Calculated properties

vdW-DF3-opt2 run on PdSeS (P2_1/c) finished: density = 5.92 g/cm³, energy above competing phases = 37 meV/atom
r²SCAN+rVV10 run on NaGeAsTe3 (P3m1) finished: formation energy = -0.3 eV/atom
r2SCAN meta-GGA run on Hf2CuSb3 (P-4m2) finished: volume = 22 Å³/atom [experimental value: volume 22.03 Å³/atom (diffraction)]
VASP (PBEsol with hybrid band edges) run on GeSi:Ga (43% Si, N_Ga = 10^19.62 cm⁻³, T_growth = 900 °C) finished: log10 of the holes per cm³ = 19.62, acceptor level = 0.0232 eV, log10 of the compensating charge per cm³ = 13.03, supersaturation = -0.360 eV
r2SCAN meta-GGA run on K4PdSn4 (I222) finished: density = 3.77 g/cm³, cohesive energy = 2.66 eV/atom
DFT (PBEsol) run on rhombohedral KNbO3 (R3m) (remark: doubtful) finished: hole mass (harmonic mean over directions) = 1.669 m_e
r2SCAN meta-GGA run on PdSb2 (Fm-3m) finished: magnetic moment = 0.0 μB/atom
DFT (PBE) run on Sn(SeO3)2 (P2_1/c) finished: formation energy = -1.0 eV/atom
r²SCAN+rVV10 run on CsRb3HgAs2 (P-3m1) finished: volume = 43 Å³/atom
RPBE run on delafossite CuInO2 finished: volume = 15 Å³/atom [experimental value: volume 13.60 Å³/atom (diffraction)]
DFT (PBEsol) run on tetragonal YC2 (I4/mmm), under an applied pressure of 3 GPa finished: density of states within about 0.2 eV of the Fermi level = 0.249 states/eV per atom, mean Fermi velocity = 9.621 10⁵ m/s, Drude plasma energy (mean over directions) = 7.181 eV, Drude plasma energy (in the basal plane) = 6.739 eV, Drude plasma energy (along c) = 7.993 eV, resistivity times mean free path, ρλ (mean over directions) = 9.958 10⁻¹⁶ Ω m²
LAK run on OsAl (Pm-3m) finished: volume = 14 Å³/atom
r2SCAN meta-GGA run on Ru2Os8B13H (R3m) finished: magnetic moment = 0.0 μB/atom
r²SCAN, of the electrons alone, at long wavelengths run on Ca(N3)Cl (P2_1/m) finished: refractive index = 1.801, birefringence = 0.361
the Hubbard-I limit (on PBEsol, with multiplets scaled to measurement) run on DyHS (P-6m2) finished: f ion's valence in the Hubbard-I limit = 3, energy to bring an electron from the filled bands into the f shell, in the Hubbard-I limit = 4.4 eV
r²SCAN+rVV10 run on YThBi (P4/nmm) finished: density = 9.59 g/cm³, energy above competing phases = 170 meV/atom, cohesive energy = 5.00 eV/atom, states at Fermi level = 0.71 per eV per atom